DFT results

Compound & Space group & System & Method & Remark & Result & experiment \\
\hline
AuScTe2 (gold scandium telluride) & P21/c & - & r2SCAN+rVV10 & - & conduction-band effective mass 1.00 m₀ & - \\
Tm2Cu2O5 (thulium copper oxide) & Pna21 & - & r2SCAN meta-GGA & - & density-of-states mass of conduction electrons 13 m₀; effective DOS Nc (T = 300 K) 1.1e+21 cm^-3; E(next same-spin CB) − E(lowest CB) 0.00 eV; hole effective mass 12 m₀; valence band DOS mass 10 m₀; valence-band effective DOS at room temperature 8.4e+20 cm^-3 & - \\
Ta5Cu4Ge4 (tantalum copper germanide) & I4/m & (1 0 1) slab, 10.3-Å-thick slab & PET-OMat-S (machine-learned potential) & - & surface energy per unit area 1.91 J/m2 & - \\
alpha-cristobalite SiO2 & P41212 & - & HSE06 hybrid DFT & - & computed minimum direct band gap 7.40 eV; crystal density 2.20 g cm⁻³; energy above the lowest-energy combination of other phases -374 meV per atom & density = 2.26 g/cm³ (cristobalite, X-ray density, phase in fly ash sintered at 1200 C, X-ray diffraction); SiO2 (P42/mnm): optical gap = 8.75 eV (single crystal, 290 K, optical absorption threshold) \\
SrTl2 intermetallic & P63/mmc & - & r2SCAN meta-GGA & - & interband ε2 at 0.5 eV 26; interband ε2 at 0.75 eV 24; interband ε2 at 1 eV 25; interband ε2 at 1.25 eV 31; interband ε2 at 1.5 eV 45; interband ε2 at 2 eV 32 & - \\
LaRu2SiAs & I4mm & +0.5% biaxial strain in the (001) plane & HISS & - & computed E_gap 0.00 eV & - \\
FeU2S5 (iron uranium sulfide) & C2/c & - & r2SCAN meta-GGA & - & rms vibrational amplitude of iron along a single axis at T = 298 K 0.104 Å; rms vibrational amplitude of uranium along a single axis at T = 298 K 0.081 Å; rms vibrational amplitude of sulfur along a single axis at T = 298 K 0.088 Å & - \\
BaPd3Ge (barium palladium germanide) & Imma & - & r2SCAN meta-GGA & - & Ge 4p electron count per atom (filled states) 3.1; occupied Ge 4p band centre relative to EF -3.19 eV & - \\
niobium disilicide & Cmcm & - & HSE06 hybrid DFT & - & volume 14.8 Å3/atom & NbSi2 (P6222): volume = 14.60 Å³/atom (diffraction) \\
In2Al3AsP4 & R3m & - & DFT (PBEsol) & - & isotropic aggregate VS 3.191 km s⁻¹; ΘD (elastic) 373.5 K & - \\
cesium metagermanate & C2/m & (1 1 -1) slab & r2SCAN meta-GGA & - & surface IP 4.14 eV & - \\
Nd2H2I3Br & P3m1 & - & r2SCAN+rVV10 shifted to the HSE06 gap & - & long-wavelength index of refraction 2.25; ε∞ 5.06; optical constant n at 589 nm 2.35; static electronic birefringence 0.041; optical anisotropy Δn (589 nm) 0.055; Abbe number 17 & - \\
RbAuC2 & P4/mmm & - & r2SCAN meta-GGA & - & lattice parameter a 4.493 Å; c-axis lattice parameter 5.191 Å; crystal density 4.856 g cm⁻³; mean nearest-neighbor separation 1.923 Å; minimum distance from C to its nearest neighbors 1.239 Å; longest center-to-vertex distance in the C coordination polyhedron 1.239 Å & - \\
Ca2Pt6AsP & Pmmn & - & r2SCAN meta-GGA & - & mean Bader charge on calcium atoms 1.49 e; mean Bader charge on platinum atoms -0.55 e; mean Bader charge on arsenic atoms 0.11 e; mean Bader charge on phosphorus atoms 0.19 e & - \\
Cu4ZnCdGe2S2Se6 & Cm & - & r2SCAN meta-GGA & - & volume 21.6 Å3/atom & - \\
YIr2Ga3 intermetallic & Cmcm & - & r2SCAN meta-GGA & - & ρ × λ (worst axis) 19.6 ×10⁻¹⁶ Ω m² & - \\
NaAlGeO4 & I-4 & - & r2SCAN meta-GGA & - & self-trapped hole (STH) binding energy 1.09 eV; depth of the hole polaron level 2.53 eV; O-centered hole polaron level depth 2.53 eV & - \\
Mg4TiZn5 intermetallic & P4/mmm & - & r2SCAN meta-GGA & - & average volume of magnesium atoms by Bader partitioning 6.4 Å^3; average volume of titanium atoms by Bader partitioning 12.5 Å^3; average volume of zinc atoms by Bader partitioning 26.0 Å^3 & - \\
LiSr3IrO6 (lithium strontium iridium oxide) & C2/c & - & r2SCAN and HSE06 & - & static dielectric constant 13.7 & - \\
TaNbCrMn intermetallic & F-43m & - & r2SCAN meta-GGA & - & Mn 3d electron count per atom (filled states) 5.9; occupied Mn 3d band centre relative to EF -1.70 eV & - \\
Zn3In2Te6 (zinc indium telluride) & R3 & - & Boltzmann equation in r2SCAN & - & off-diagonal fraction κOD/κL at room temperature (BTE, r2SCAN) 2.31 %; κL anisotropy (max/min) at room temperature from the r²SCAN phonon BTE 1.01; r2SCAN BTE phonon thermal conductivity κph in the direction of poorest heat conduction at room temperature 3.04 W/(m K); ⟨Γ/ω⟩ (phonon BTE, r2SCAN, 300 K) 1.53 %; average κL (r2SCAN, 300 K) 3.06 W/(m K) & - \\
LiTaO2 & P63/mmc & - & MACE-MPA-0 (machine-learned potential) & - & GH 97.43 GPa; E_Hill 245.9 GPa; elastic stiffness constant C11 338.3 GPa; elastic stiffness constant C12 130.0 GPa; elastic stiffness constant C13 65.04 GPa; elastic stiffness constant C33 356.1 GPa & - \\
NiAg3 & P63/mmc & - & HSE06 hybrid DFT & - & electronic density of states near the Fermi level (within about 0.2 eV) 0.286 states/eV per atom & - \\
strontium tantalum oxynitride & Cc & - & r2SCAN meta-GGA & - & conduction-band effective mass 0.75 m₀ & - \\
BaAlSi4O3N5 & Cmc21 & - & r2SCAN meta-GGA & - & ΔE_hull 40 meV per atom; cohesive energy (E_coh) 6.07 eV per atom; crystal density 3.62 g cm⁻³ & - \\
CuZnAl & P21/m & - & r2SCAN meta-GGA & - & small-sphere absorption in water over the 400–700 nm range 6.4 μm²/μm³; small-sphere absorption in water over the 700–1350 nm range 2.8 μm²/μm³ & - \\
CuGa2AsTe2 & I-4m2 & - & r2SCAN+rVV10 & - & magnetic moment 0.00 Bohr magnetons per atom & - \\
Cu2Al2SeS3 & C2 & V_S, 4c site (0.25, 0.27, 0.74) & r2SCAN with HSE06 band edges & further charges may be stable & (2+/0) thermodynamic transition level above the valence band edge 0.52 eV; (2+/0) thermodynamic transition level below the conduction band edge 2.33 eV; (0/-) thermodynamic transition level above the valence band edge 2.08 eV; (0/-) thermodynamic transition level below the conduction band edge 0.77 eV & - \\
Cr3P & Pm-3n & - & r2SCAN meta-GGA & - & 450 nm reflectance 66 %; 550 nm reflectance 63 %; 633 nm reflectance 60 %; 650 nm reflectance 59 % & - \\
jeppeite (potassium hexatitanate) & C2/m & - & vdW-DF2 & - & heat of formation -3.26 eV per atom & - \\
C13H13BrF3NO5 & P-1 & - & r2SCAN+rVV10 & - & effective mass of holes at an angle of 9° to [011] 8.2 m₀ & - \\
SrZn(SO4)2 & R-3 & T = 300 K & r2SCAN meta-GGA & - & phonon thermal conductivity 1.9 W/(m K); phonon thermal conductivity of the isotopically pure crystal 1.9 W/(m K); polycrystalline lattice thermal conductivity (100 nm grain size) 1.7 W/(m K); lattice heat diffusivity 0.81 mm²/s; isochoric volumetric heat capacity 2.35 MJ/(m³ K); mode-heat-capacity-weighted average anharmonic linewidth as a percentage of frequency 3.9 & - \\